formula & space group & measured & method & result \\
\hline
SrIrO₃ & #15 & SrIrO3 (Pnma): Sommerfeld coefficient = 3 mJ/(mol K²) & r2SCAN & energy above hull 79 meV/atom; cohesive energy 5.25 eV/atom; states at Fermi level 0.38 per eV per atom; unenhanced Sommerfeld coefficient 4.45 mJ/(mol K²); density 8.07 g/cm³; formation energy with spin-orbit coupling -1.784 eV/atom \\
LaMg₂Ni₃ & #191 & - & r2SCAN & energy above hull 0.0 meV/atom; cohesive energy 3.77 eV/atom; states at Fermi level 0.40 per eV per atom; unenhanced Sommerfeld coefficient 5.70 mJ/(mol K²); density 5.62 g/cm³ \\
Sr₂Rh₃IrSn₄ & #115 & - & r2SCAN & energy above hull 12 meV/atom; cohesive energy 4.64 eV/atom; states at Fermi level 0.48 per eV per atom; unenhanced Sommerfeld coefficient 11.3 mJ/(mol K²); density 8.63 g/cm³; formation energy with spin-orbit coupling -0.629 eV/atom \\
CuCo₂O₄ & #160 & - & r²SCAN+U & states at Fermi level 0.28 per eV per atom; unenhanced Sommerfeld coefficient 4.62 mJ/(mol K²); density 6.12 g/cm³ \\
Ni₅Pt₂ & #12 & - & r²SCAN+DMFT at 600 K with a fixed double counting & magnetic ions' share of the states at the poorer edge of the gap by DMFT, taken as 0 if there is no gap or a wide band sets it 0.00 %; electronic heat capacity coefficient by DMFT 58.1 mJ/(mol K²) \\
Ta₃Au & #123 & - & PET-OMAD-S (machine-learned potential) & lowest optical phonon at the zone centre (negative if imaginary) 105.3 cm⁻¹; mean linear thermal expansion coefficient at 300 K 8.281 10⁻⁶/K; mean Grüneisen parameter at 300 K 2.100; heat capacity at constant pressure at 300 K 98.32 J/(mol K); entropy at 298.15 K 163.52 J/(mol K) \\
ScTa4Mn5 & P4/mmm & - & r2SCAN & energy above hull 75 meV/atom; cohesive energy 5.25 eV/atom; states at Fermi level 0.55 per eV per atom; unenhanced Sommerfeld coefficient 13.0 mJ/(mol K²); density 11.32 g/cm³; formation energy with spin-orbit coupling -0.061 eV/atom \\
cubic Fe₃O₄ & - & cohesive energy = 3364 kJ/mol (standard enthalpy of atomisation at 298 K), density = 5180 kg/m³ (cubic, 293 K) & r2SCAN & energy above hull 0.0 meV/atom; cohesive energy 5.26 eV/atom; states at Fermi level 0.45 per eV per atom; unenhanced Sommerfeld coefficient 7.42 mJ/(mol K²); density 5.28 g/cm³ \\
VFe₄Zn & #216 & - & r2SCAN & energy above hull 114 meV/atom; cohesive energy 4.11 eV/atom; states at Fermi level 0.33 per eV per atom; unenhanced Sommerfeld coefficient 4.62 mJ/(mol K²); density 7.41 g/cm³ \\
La₂CoRu₂ & #71 & - & r2SCAN & energy above hull 86 meV/atom; cohesive energy 5.14 eV/atom; states at Fermi level 0.75 per eV per atom; unenhanced Sommerfeld coefficient 8.90 mJ/(mol K²); density 8.50 g/cm³ \\
LaAl2Ge2 & P-3m1 & Sommerfeld coefficient = 5 mJ/(mol K²) (below about 8 K, from the heat capacity) & r2SCAN & superconducting gap 0.025 meV; London penetration depth 53 nm; coherence length 4300 nm; Sommerfeld coefficient with phonon enhancement 5.7 mJ/(K² mol of formula units); states of both spins at Fermi level 0.35 per eV per atom; plasma energy 4.4 eV \\
ordered In₀.₁₂₅Ga₀.₇₅Al₀.₁₂₅ & #38 & - & r2SCAN & energy above hull 139 meV/atom; cohesive energy 2.74 eV/atom; states at Fermi level 0.43 per eV per atom; unenhanced Sommerfeld coefficient 1.01 mJ/(mol K²); density 6.11 g/cm³ \\